[DFT-r2SCAN] SiC: 4H-SiC with 4 C and 1 H added, structure 6c70ca: net change in energy since the start = -0.35 eV
[DFT-PBE] GaSc2Y3N6 (P3m1), neutral scandium-on-yttrium antisite defect (site 3 of 3), 36-atom host supercell, chemical potentials taken from the elemental phases (remark: doubtful: it includes the strain energy of another functional's geometry): E_form = -0.56 eV
[LAK] LiSnP (P63mc): net magnetic moment μ = 0.00 Bohr magnetons per atom
[PBEsol+D3(BJ)] CaCl2, freestanding sheet, two monolayers in the same orientation, chlorine above chlorine: interlayer binding energy Eb of the two sheets = 0.169 J/m²
[GFN1-xTB (tight binding)] SnSi (F-43m): enthalpy of mixing ΔH_mix with respect to pure Fd-3m tin and Fd-3m silicon = 230.8 meV atom⁻¹
[DFT-r2SCAN] GaGeP (P3m1): ΔEf = -0.31 eV/atom
[r2SCAN+rVV10] KAuSe (Cmcm): mean atomic volume = 28.6 Å³ per atom; vs measured: volume 29.27 Å³/atom (diffraction)
[r2SCAN+rVV10] BiLi5S4 (R-3m): mean atomic volume = 18.0 Å³ per atom
[r2SCAN+U] UMn2O6 (P42/mnm): net magnetic moment μ = 0.00 Bohr magnetons per atom
[DFT-r2SCAN] SrYB4 (P6/mmm): spectral width of the hyperbolic region = 0.33 eV, chroma C* = 12, L* = 67, red–green coordinate a* = 3, b* = 11, lowest of the three principal plasma energies = 1.60 eV
[DFT-r2SCAN] CdMg5Te2O12 (P31): net magnetic moment μ = 0.00 Bohr magnetons per atom
[DFT-r2SCAN] GdNaRb2F6 (I4/m) (remark: the magnetic order is undecided): maximum on-site magnetic moment = 6.83 μ_B, saturation magnetic polarisation Js = 0.46 T, E(lowest non-FM order) − E(FM) = 0.0 meV per magnetic atom